[r2SCAN+U] MnMgCs2F6 in Fm-3m (remark: the magnetic order is undecided): net magnetic moment μ = 0.00 μB per atom
[r2SCAN with independent particles and r2SCAN's gap] Ca3AsH3 in Pm-3m: ion-clamped dielectric constant within the independent-particle approximation (IPA) = 4.33, V-number = 7.3, polarization anisotropy of the absorption onset = 0.00 eV
[HSE06] CdInGaTe4 in I-4: calculated band gap = 1.79 eV
[PBE] NaNCO in R3m: electron effective mass m* = 0.67 m_e
[VASP (PBE)] C in a 700 nm thick Ga19In17N36 layer doped to 1 × 10¹⁷ cm⁻³: trap energy ET − EV = 0.4208 eV, solar cell efficiency = 20.3 %
[HSE06] ArNiF4 in P-1: calculated direct band gap = 0.70 eV
[PET-OMAD-S+D3(BJ) (machine-learned potential)] rock-salt calcium monosulfide in Fm-3m, (001) in-plane biaxial strain of +0.75%: total energy per atom referenced to zero strain = 1.175 meV atom⁻¹, average of the two in-plane principal stresses (tension taken as positive) = 1.151 GPa
[vdW-DF-cx] SrNI in C2/m: mass per unit volume = 4.54 g/cm^3, ΔE vs. competing phases = 90 meV atom⁻¹, total density of states (TDOS) at EF = 0.35 per eV per atom
[PBE, from the optical spectrum] Al2GaPd2 in P-3m1, wavelength: 633, thickness: 10: plasma frequency of the Drude term = 5.84 eV
[optB86b-vdW] POI3 in P21/m: mass per unit volume = 3.89 g/cm^3, ΔE vs. competing phases = 132 meV atom⁻¹
[r2SCAN+rVV10] sodium orthophosphate in Pmn2_1 (remark: without LO-TO splitting): highest optical phonon frequency at Γ = 1044 cm-1
[PBE] TlBS2 in C2/c, without spin polarization: cell volume per atom = 22.9 Å^3/atom; vs measured: TlBS2 (R-3m): volume 20.49 Å³/atom (diffraction)
[r2SCAN+U] Cs3Mo2Br9 in R3m: heat of formation = -1.45 eV atom⁻¹
[PBEsol with the coupling to phonons] BaAu2 in P6/mmm: electronic specific heat coefficient γ = 2.75 mJ/(mol K²)
[r2SCAN] BiPtLi in F-43m: fraction of incident solar radiation absorbed by a flat surface = 32 %, negative of the ratio of the real to the imaginary part of the permittivity at 633 nm = 1.84, reflectance R at λ = 633 nm = 77 %, light transmittance τv of a layer of thickness 10 nm under daylight illumination = 56 %, polarization contrast in reflectance at 633 nm = 0 points, principal plasma energy ratio ħω_p,mid/ħω_p,max = 1
[r2SCAN+rVV10] calcium fluosilicate in R-3: mass per unit volume = 3.03 g/cm^3, ΔE vs. competing phases = -71 meV atom⁻¹, E_coh = 5.35 eV atom⁻¹; vs measured: CaSiF6 (phase not stated): density 2.66 g/cm³ (291 K)